Calculated properties

Task: estimate the r²SCAN result for Sc4RuRh2Sn in R-3m.
Answer: theoretical VBM–CBM gap 0.00 eV

Task: estimate the HSE result for an interstitial hydrogen atom (H_i) in cubic MgZn3S4 in P-43m.
Answer: (+/−) thermodynamic transition level above the valence band edge 2.33 eV and (+/−) thermodynamic transition level below the conduction band edge 1.24 eV

Task: estimate the HSE result for Hf2ZrGeO8 in I-42m.
Answer: theoretical minimum direct band gap 6.11 eV

Q: What does r²SCAN give for monoclinic Na2Ce2CrS6 in C2/m?
A: The atomic volume is 24.1 Å³ per atom.

Q: What does r²SCAN give for Sr4Ru3O10 in I4/mmm?
A: The theoretical VBM–CBM gap is 0.00 eV.

Q: What does r2SCAN+rVV10 with HSE06 band edges give for a cubic LaAlO3 (110)/PbSe (110) stack?
A: The VBM of LaAlO3 relative to PbSe is -2.56 eV.

Q: What does r2SCAN+rVV10 give for the (010) face of double perovskite Sr2LaBiO6?
A: The specific surface energy is 1.17 J m⁻².

Q: What does TASK give for monoclinic MgZnSbN3 in Cm (1/1 superlattice)?
A: The electron effective mass is 0.20 mₑ.

Task: estimate the r²SCAN result for LaScPd3 in P21/c.
Answer: number of 5d electrons per lanthanum atom in filled states 2.1, occupied La 5d band centre relative to E_F -2.44 eV, number of 4f electrons per lanthanum atom in filled states 0.2, occupied La 4f band centre relative to E_F -2.41 eV, number of 3d electrons per scandium atom in filled states 1.7 and occupied Sc 3d band centre relative to E_F -2.39 eV

Q: What does r2SCAN + SOC give for orthorhombic C2H5LiO2 in Pbca?
A: The band gap E_g including spin-orbit coupling (r2SCAN) is 5.59 eV.

Q: What does HSE06 + SOC give for electron transport in tetragonal InAlP2 in P-4m2?
A: The maximum PF/τ at 300 K is 12 ×10¹⁰ W/(m K² s), the maximum PF/τ at 600 K is 40 ×10¹⁰ W/(m K² s) and the maximum PF/τ at 900 K is 85 ×10¹⁰ W/(m K² s).

Task: estimate the r²SCAN result for tetragonal Sc5Co4Ni in P4/mmm.
Answer: imaginary part of the interband dielectric function at 3 eV 17 and imaginary part of the interband dielectric function at 5 eV 10

Task: estimate the HSE result for Au3Sb in Pmmn.
Answer: theoretical VBM–CBM gap 0.00 eV

Task: estimate the r²SCAN result for cubic InAlSn in F-43m.
Answer: optical reflectivity R at 450 nm 62 %, optical reflectivity R at 550 nm 87 %, optical reflectivity R at 633 nm 89 % and optical reflectivity R at 650 nm 88 %

Q: What does optPBE-vdW give for tetragonal aluminum arsenide (AlAs) in P42/mnm (ε_[110] = -1.2%, uniaxial)?
A: The atomic volume is 24.7 Å³ per atom.
As measured, unstrained AlAs (F-43m) has a volume of 22.67 Å³/atom (diffraction).

Task: estimate the r²SCAN result for tetragonal Ti2NbZn in I4/mmm.
Answer: ΔH_f -0.08 eV/atom

Task: estimate the r²SCAN result for monoclinic MgNiAl3 in P21/m.
Answer: mean atoms-in-molecules (AIM) charge on Mg 1.51 e, mean atoms-in-molecules (AIM) charge on Ni -3.90 e and mean atoms-in-molecules (AIM) charge on Al 0.80 e

Q: What does r²SCAN give for a zinc atom occupying a silicon lattice site (Zn_Si) (site 2 of 4) in monoclinic Pd3NiSi4 in Pm (1 out of 16)?
A: The unit-cell edge length a is 5.500 Å, the lattice constant b is 3.385 Å, the c lattice constant is 6.051 Å, the avg. dopant–NN distance (8 neighbors) is 2.608 Å and the volumetric strain based on volume per atom is 0.066 %.

Task: estimate the r2SCAN + SOC result for cubic MgWFe4 in F-43m.
Answer: tungsten orbital moment m_orb for S ∥ a -0.003 μB and iron orbital moment m_orb for S ∥ a 0.057 μB

Task: estimate the r2SCAN with HSE06 band edges result for an interstitial hydrogen atom (H_i) in monoclinic Zr(PO4)F in C2/c (in the growth limit that most favours this defect).
Answer: defect formation energy at the valence band maximum (q = +1) -2.40 eV and defect formation energy at the valence band maximum (q = -1) 6.12 eV

Q: What does r²SCAN give for Nb3AlC2 in P63/mmc?
A: The ΔH_f is -0.64 eV/atom.

Task: estimate the r²SCAN result for tetragonal Ba4Au in I41/amd.
Answer: net spin magnetic moment including spin–orbit interaction 0.39 μB per formula unit

Task: estimate the r²SCAN result for HfTi2Ir3 in P4/mmm.
Answer: absorption cross section per particle volume (C_abs/V) for a small sphere immersed in water, 400 to 700 nm 9.3 μm²/μm³ and absorption cross section per particle volume (C_abs/V) for a small sphere immersed in water, 700 to 1350 nm 4.8 μm²/μm³

Task: estimate the r2SCAN + SOC result for hole carriers in rhombohedral Cs2KAl3F12 in R-3m (remark: The holes are so heavy that they may hop rather than move in bands, which the calculation assumes).
Answer: maximum PF/τ at 300 K 10 ×10¹⁰ W/(m K² s), maximum PF/τ at 600 K 9.7 ×10¹⁰ W/(m K² s) and maximum PF/τ at 900 K 9.5 ×10¹⁰ W/(m K² s)